DFT results

[DFT (r2SCAN)] Pr3Si6N11 (P4bm, tetragonal): phonon contribution to the Helmholtz free energy (T = 50 K) = 95 meV/atom, phonon contribution to the Helmholtz free energy (T = 100 K) = 94 meV/atom, phonon contribution to the Helmholtz free energy (T = 200 K) = 89 meV/atom, phonon contribution to the Helmholtz free energy (T = 298 K) = 77 meV/atom, phonon contribution to the Helmholtz free energy (T = 600 K) = 12 meV/atom, phonon contribution to the Helmholtz free energy (T = 1000 K) = -125 meV/atom
[r²SCAN with HSE06 band edges] PtZnSr3O6 (R-3c, rhombohedral), zinc-on-platinum antisite defect, Δμ at the growth limit of lowest defect ΔHf (remark: further charges may be stable): formation energy ΔEf with the Fermi level at the center of the bandgap = -0.26 eV
[HSE06 with spin–orbit coupling] AlGaP (31.25% Al)/AlGaP (18.75% Al) heterojunction (substrate: In0.0625Ga0.9375P(001)): ΔEc (second layer relative to the first layer) = 0.088 eV, ΔEv (first layer relative to the second layer) = -0.076 eV, calculated bandgap of the first layer = 2.195 eV, calculated bandgap of the second layer = 2.207 eV
[r²SCAN+rVV10 and r²SCAN] Ag2Y2Te3S (Cm, monoclinic): band center of the strongest IR absorption = 268 cm-1, band strength A of the most intense IR absorption = 624 km/mol, combined IR intensity of all vibrational modes = 2764 km/mol, largest ωLO among the polar modes = 299 cm-1
[r²SCAN+U] GaCrB2O6 (R-3, rhombohedral), at 600 kelvin: intragranular κ_lat along the a axis (grain size 100 nm) = 8.3 W m⁻¹ K⁻¹, b-axis lattice thermal conductivity of a single 100 nm grain = 8.3 W m⁻¹ K⁻¹, phonon thermal conductivity in the c direction inside one 100 nm grain = 6.8 W m⁻¹ K⁻¹
[hybrid DFT (HSE06)] cubic antiperovskite Ca3GeO: calculated electronic band gap = 0.48 eV [measured: Ca3GeO (Imma): band gap 0.8 eV (powder, diffuse reflectance)]
[r²SCAN+rVV10] TiCu2Al2 (I4/mmm): magnetic moment per atom = 0.17 μ_B/atom
[DFT (r2SCAN)] Rh2Mg3Sr4 (C2/m, monoclinic): real part of the relative permittivity at 633 nm = -4.7, absorptive part ε2 of the complex permittivity for 633 nm light = 9.0
[DFT (r2SCAN)] CuPt5Pd2 (I4/mmm, tetragonal): interband ε2 at 0.5 eV = 205, interband ε2 at 0.75 eV = 104, interband ε2 at 1 eV = 52, interband ε2 at 1.25 eV = 36, interband ε2 at 1.5 eV = 30, interband ε2 at 2 eV = 21
[DFT (r2SCAN)] Ni6Fe6Th (P4/nmm, tetragonal): shear modulus = 77 GPa, Young's modulus = 198 GPa
[DFT-PBEsol] CuIrAl10 (Pmmm), 2 + 2 superlattice: calculated electronic band gap = 0.00 eV
[DFT (r2SCAN)] ZnCu5Si (Cmcm, orthorhombic): Cu 3d partial density of states at the Fermi level per eV per Cu atom = 0.064, Zn 3d partial density of states at the Fermi level per eV per Zn atom = 0.004, Si 3p partial density of states at the Fermi level per eV per Si atom = 0.29
[r²SCAN with spin–orbit coupling] ZrMgY2O6 (P21/c, monoclinic), conduction electrons: maximum S²σ/τ at room temperature = 4.6 ×10¹⁰ W/(m K² s), maximum S²σ/τ at 600 K = 10 ×10¹⁰ W/(m K² s), maximum S²σ/τ at 900 K = 14 ×10¹⁰ W/(m K² s)
[DFT (r2SCAN)] Zn4AuPd (C2/m, monoclinic): volume = 14.5 Å^3/atom
[r²SCAN shifted to the HSE06 gap] PdY2O4 (Pbca, orthorhombic): n∞ = 2.31, high-frequency dielectric constant = 5.35, RI at 589 nm = 2.55, optical anisotropy Δn in the long-wavelength limit = 0.447, optical birefringence at 589 nm = 0.732, photon energy hν at the 1 per micron onset of direct absorption = 2.64 eV
[DFT (r2SCAN)] AuPd3Sb8 (R-3, rhombohedral): mean Pd Bader volume = 19.9 Å^3, mean Au Bader volume = 23.7 Å^3, mean Sb Bader volume = 25.0 Å^3
[PET-OMAD-S (machine-learned potential)] LaCa3Te4 (Cmmm, orthorhombic) (remark: without LO-TO splitting): highest optical phonon frequency at Γ = 194 cm-1
[r²SCAN+rVV10] Ba2SbSe3 (Immm): zz component of the Ba electric-field-gradient tensor in its principal axis system = 3.50 ×10²¹ V/m², asymmetry parameter η of the Ba EFG tensor = 0.07, size of the Ba NMR quadrupolar coupling CQ = 20.0 MHz, frequency of the uppermost Ba NQR line = 9.99 MHz, zz component of the Sb electric-field-gradient tensor in its principal axis system = -26.0 ×10²¹ V/m², asymmetry parameter η of the Sb EFG tensor = 0.45
[DFT (r2SCAN)] In3Ti4 (P63/m, hexagonal): calculated electronic band gap = 0.00 eV
[r²SCAN+rVV10] W(110) on CaF2(110) (fluorite structure): equilibrium interface separation deq = 2.29 Å
[PET-OMat-S+D3(BJ) (machine-learned potential)] VAsO5 (P4/nmm, tetragonal): minimum optical phonon frequency ω_min at the Γ point (imaginary modes negative) = -113.9 cm-1
[hybrid DFT (HSE06)] CaSi2B2O8 (P-1, triclinic), (001) surface plane, terminated by O over O and O, from the bulk band edges: conduction band minimum below the vacuum level = 0.59 eV
[DFT (r2SCAN)] AlTa3N (Cmcm, orthorhombic): zz component of the Al electric-field-gradient tensor in its principal axis system = -1.71 ×10²¹ V/m², asymmetry parameter η of the Al EFG tensor = 0.94, size of the Al NMR quadrupolar coupling CQ = 6.07 MHz, frequency of the uppermost Al NQR line = 1.62 MHz, zz component of the N electric-field-gradient tensor in its principal axis system = -1.37 ×10²¹ V/m², asymmetry parameter η of the N EFG tensor = 0.77
[WC] L21 InAu2Hf: minimum optical phonon frequency ω_min at the Γ point (imaginary modes negative) = 94.54 cm-1
[DFT (r2SCAN)] Cu2TlS2 (I4/mmm, tetragonal): interband ε2 at 0.5 eV = 25, interband ε2 at 0.75 eV = 5.7, interband ε2 at 1 eV = 0.71, interband ε2 at 1.25 eV = 0.44, interband ε2 at 1.5 eV = 0.34, interband ε2 at 2 eV = 2.1
[hybrid DFT (HSE06)] glassy La40O60, gallium incorporated on the lanthanum site, mean across sites (remark: this method missed its lab check; a learned potential made the glass; only 1 of 5 sites gave a value): vertical trap level above the valence band edge for q = +1 → 0 = 1.72 eV, vertical transition level (+1 → 0), depth below the conduction band minimum = 3.20 eV
[PET-OMat-S (machine-learned potential)] Al4CdAs4S (R3m, rhombohedral) (remark: without LO-TO splitting): highest optical phonon frequency at Γ = 439 cm-1
[hybrid DFT (HSE06)] CaSc2Ni3 (P4/mmm): minimum optical phonon frequency ω_min at the Γ point (imaginary modes negative) = 70.72 cm-1
[BLYP+D3(BJ)] GaSF (R3m, rhombohedral), pressure: 8 GPa: volume = 16.8 Å^3/atom
[HSE06 with spin–orbit coupling] GaAs0.4375P0.5625/In0.5625Al0.4375As0.6875P0.3125 on GaAs(001): ΔEc (second layer relative to the first layer) = -0.108 eV, ΔEv (first layer relative to the second layer) = 0.039 eV, calculated bandgap of the first layer = 1.711 eV, calculated bandgap of the second layer = 1.642 eV
[DFT (r2SCAN)] Ga2Pt3Si4 (C2/m, monoclinic): density = 9.48 g/cc, E_compound − E_competing phases = -12 meV/atom, atomization energy per atom = 5.15 eV atom⁻¹, Fermi-level density of states = 0.20 per eV per atom
[DFT (r2SCAN)] Ti5In3 (Cmmm): closest Ti–In contact distance = 2.90 Å, closest Ti–Ti contact distance = 2.92 Å